Calculated properties

Compound; Space group; Method; Volume [Å³/atom]; lab value
Eu2Mg4AgAu; Amm2; PET-OMat-S (machine-learned potential); 25.4; -
RhGaFeCuO5; P3m1; r2SCAN+U+rVV10; 11.0; -
Al4AgCu3O8; R-3m; MACE-MPA-0 (machine-learned potential); 10.6; -
Li7O2Cl3; I4/mmm; r2SCAN; 12.5; -
GaCoMnNb; F-43m; MACE-MPA-0 (machine-learned potential); 13.5; -
infinite-layer NiLaO2; -; vdW-DF2; 14.3; -
PdNi3Rb2F12; R-3m; r2SCAN+U; 15.1; -
Zr3Pt4As4; I-42m; PET-OMat-S (machine-learned potential); 21.4; -
BaGe2S5; Fd-3m; r2SCAN+rVV10; 26.0; volume = 25.84 Å³/atom (diffraction)
IrBa2O4; I4/mmm; PBEsol; 14.9; -
Y2Co15Cu2; R-3m; r2SCAN; 12.8; -
Nb2Mg4O9; P-3c1; r2SCAN; 10.8; volume = 10.79 Å³/atom (diffraction)
InAuAg2Br6; R3; r2SCAN+rVV10; 27.1; -
ZnRb4H6; Cm; r2SCAN; 22.8; -
Cs4US5; I4; r2SCAN+rVV10; 35.7; -
MgZrO3 (magnesium zirconium trioxide); R-3; r2SCAN; 11.6; -